Simulation summary

HSE06 gives the (112̄0) surface plane of rhombohedral ordered In₀.₅Al₀.₅As [R3m] (InAlAs₂-terminated, with InAlAs₂ beneath, from the bulk band edges) a surface electron affinity of 3.88 eV. r2SCAN gives tetragonal MgLaCa [P4/nmm] (remark: metallic, and in good metals electrons carry most of the heat) a bulk over shear modulus of 1.46, a longitudinal sound speed of 3.81 km/s, a transverse sound speed of 2.28 km/s, a mean sound speed of 2.52 km/s, a Debye temperature of 231 K and a minimum lattice thermal conductivity of 0.44 W/(m K). r2SCAN predicts that CaMgHgF6 [P42nm] has an electrons per atom (filled shells, Hg 5d) of 9.9, a band centre from the valence band top (filled shells, Hg 5d) of -3.50 eV, an electrons per atom (filled shells, F 2p) of 5.8 and a band centre from the valence band top (filled shells, F 2p) of -2.13 eV. r2SCAN gives BaAuZn [P63/mmc] a permittivity at 633 nm (ε1) of -7.1 and a permittivity at 633 nm (ε2) of 13. r2SCAN predicts that Y4AuAl3 [P4/mmm] has an interband ε2 (0.5 eV) of 32, an interband ε2 (0.75 eV) of 40, an interband ε2 (1 eV) of 29, an interband ε2 (1.25 eV) of 27, an interband ε2 (1.5 eV) of 32 and an interband ε2 (2 eV) of 25. r2SCAN gives Cs3RbPb2Ge2 [C2] a bulk modulus of 10 GPa. r2SCAN+rVV10 predicts that trigonal Ta₃Te₄Se₂ [P3m1] has a net magnetic moment of 0.00 μB/atom. r2SCAN with spin–orbit coupling predicts that monoclinic AcCa₂KSe₄ [P2/m] has a valence split off energy of 0.34 eV, a valence spin splitting of 0.00 meV, a valence spin splitting coefficient α of 0.00 eV Å, a conduction spin splitting of 0.00 meV and a conduction spin splitting coefficient α of 0.00 eV Å. r2SCAN+rVV10 predicts that monoclinic IrAg₂F₈ [C2/m] has an electrons per atom (filled shells, Ag 4d) of 9.5, a band centre from the Fermi level (filled shells, Ag 4d) of -2.12 eV, an electrons per atom (filled shells, Ir 5d) of 6.1, a band centre from the Fermi level (filled shells, Ir 5d) of -4.64 eV, an electrons per atom (filled shells, F 2p) of 5.5 and a band centre from the Fermi level (filled shells, F 2p) of -4.50 eV. r2SCAN predicts that tetragonal Al₁₀Ga₂CoSc₂ [P4/mmm] (spin-orbit: if heavy) has a resistivity at 300 K of a square wire 8 nm wide in r2SCAN, with any correction for spin-orbit coupling of 20.5 μΩ cm. r2SCAN+U gives NaHoNiWO6 [P21] a mean phonon frequency (Na) of 198 cm-1, a mean phonon frequency (Ho) of 136 cm-1, a mean phonon frequency (Ni) of 221 cm-1, a mean phonon frequency (W) of 200 cm-1 and a mean phonon frequency (O) of 454 cm-1. r2SCAN gives rhombohedral AlTi₂ScO₆ [R3] (using the ScTi₂VO₆ cell parameters) a calculated band gap of 0.00 eV. Measurements on Fe5Si3 (P63/mcm) find a volume of 11.58 Å³/atom (diffraction). r2SCAN predicts that Fe5Si3 [I41/amd] has a volume of 10.4 Å³/atom. r2SCAN+U predicts that BiFeF6 [R-3] has a largest spin moment within a sphere of 4.10 μB. r2SCAN predicts that the Mössbauer hyperfine parameters of 119Sn in orthorhombic SnZr₃B [Cmcm] has an isomer shift against CaSnO3 or SnO2 (Sn) of 1.78 mm/s, a quadrupole splitting (Sn) of -1.43 mm/s, a field gradient Vzz (Sn) of 16.2 ×10²¹ V/m² and a field gradient's asymmetry (Sn) of 0.62. r2SCAN gives the 99Ru Mössbauer spectrum of Y2RuIrGa [Imm2] an isomer shift against Ru metal (Ru) of -0.05 mm/s, a quadrupole coupling (Ru) of -1.13 mm/s, a field gradient Vzz (Ru) of -14.5 ×10²¹ V/m² and a field gradient's asymmetry (Ru) of 0.35. HSE06 gives CuSc2AsSe2 [R3m] a volume of 21.0 Å³/atom. r2SCAN+rVV10 gives C6H8BrN [Pnma] a formation energy of -0.14 eV/atom. HSE06 predicts that tetragonal La₂PSe [P4/mmm] has a calculated band gap of 0.00 eV. r2SCAN predicts that tetragonal AlCu₃ [I4/mmm] has a states at the Fermi level of 0.31 per eV per atom. r2SCAN gives tetragonal Sn₂GaAg [P4/mmm] a density of 7.692 g/cm³, a mean distance to the nearest neighbour of 3.090 Å, a lattice constant a of 3.270 Å, a lattice constant c of 8.377 Å and a mean distance from the Ag site to its 12 nearest neighbours of 3.130 Å. r2SCAN predicts that trigonal Au₂Ag [P3̄m1] has a reflectance (450 nm) of 55 %, a reflectance (550 nm) of 77 %, a reflectance (633 nm) of 90 % and a reflectance (650 nm) of 91 %. HSE06 predicts that orthorhombic Ga₆In₆As₁₁P [Amm2] has a formation energy of -0.33 eV/atom. r2SCAN predicts that rhombohedral AuRhNi₂Sc₄ [R3̄m] has a mean Bader charge (Sc) of 1.56 e, a mean Bader charge (Ni) of -1.22 e, a mean Bader charge (Rh) of -1.93 e and a mean Bader charge (Au) of -1.86 e.